Calculated properties

formula & space group & case & theory & mean atomic volume [Å³/atom] & experiment \\
\hline
LiBC & P63/mmc & - & HSE06+D3 & 7.2 & - \\
BeAg2GeSe4 & I-4 & - & DFT-r2SCAN & 23.0 & - \\
K2TeI2Br2 & Pmmn & - & DFT-PBEsol & 39.0 & - \\
Na8GdGa5Ge6O24B2H8 & P-4 & - & DFT-r2SCAN & 14.3 & - \\
Nb5Ti & Cmmm & external pressure of 5 GPa & DFT-PBEsol & 16.8 & - \\
La2Ge2Se & R-3m & at 4 GPa & DFT-PBEsol & 23.7 & - \\
AuNi4La & F-43m & - & DFT-r2SCAN & 14.8 & - \\
Magnéli phase Ti9O17 & - & (010) biaxial strain, ε = -1% & GFN1-xTB (tight binding) & 9.2 & unstrained Ti9O17 (P-1): volume = 10.45 Å³/atom (diffraction) \\